Calculated properties

Task: estimate the an independent-particle absorption spectrum (r2SCAN, shifted to HSE06's gap) result for delafossite CuGaO2 (gap: HSE06, wavelength: 589, thickness: 500).
Answer: theoretical absorption onset offset E_onset − E_g 2.00 eV, variation of the optical absorption onset with polarisation 0.05 eV, abs. coeff. (589 nm) 0.00 per μm, maximum theoretical power conversion efficiency (PCE) of a solar absorber layer 500 nm thick 0.0 %, refractive index n (λ = 589 nm) 2.21 and birefringence value (Δn) at λ = 589 nm 0.274

Q: What does LDA give for Ti [P6/mmm] (-1% uniaxial strain along [1-100])?
A: The volume per atom is 15.7 A^3/atom.
Measurements on unstrained Ti (P63/mmc) find a volume of 17.66 Å³/atom (diffraction).

Q: What does HSE06 give for AuCl [Ibam]?
A: The theoretical E_g is 3.15 eV.

Task: estimate the r2SCAN+rVV10 result for B1 CaS.
Answer: crystallographic density D_x 2.62 g/cm3, E_hull (compound itself excluded from the hull) -399 meV atom⁻¹ and cohesive energy 5.13 eV/atom
Measurements on it find a density of 2.56 g/cm³ (oldhamite) and a cohesive energy of 222 kcal/mol (six-coordinate structure).

Q: What does PBEsol give for TiRhAl2 [P3m1] (remark: doubtful)?
A: The ρ(300 K) is 103.9 μΩ-cm.

Task: estimate the PBEsol result for rutile GeO2.
Answer: bulk modulus B 229 GPa
When GeO2 (P42/mnm) is measured, the bulk modulus is 258 GPa (argutite, isothermal).

Q: What does r2SCAN+rVV10 give for BaSrTi2O6 [Amm2]?
A: The formation enthalpy is -3.51 eV/atom.

Task: estimate the PBEsol result for GaBN2 [R3m] (at 5 GPa).
Answer: lowest optical phonon frequency at Γ (imaginary shown as negative) 259.4 cm^-1

Q: What does r2SCAN+rVV10 give for α-UOF4?
A: The crystallographic density D_x is 5.86 g/cm3, the E_hull (compound itself excluded from the hull) is 29 meV atom⁻¹ and the cohesive energy is 5.52 eV/atom.

Q: What does PET-OMAD-S (machine-learned potential) give for ZrNbSi2 [Pmmm] (at 7.5 GPa)?
A: The volume per atom is 15.7 A^3/atom.

Task: estimate the r²SCAN result for Mo3TiN4 [Pm-3m].
Answer: volume per atom 9.9 A^3/atom

Q: What does PBE give for B11 TiAg?
A: The mean density of states in a window of roughly ±0.2 eV centred on E_F is 0.519 states/eV per atom.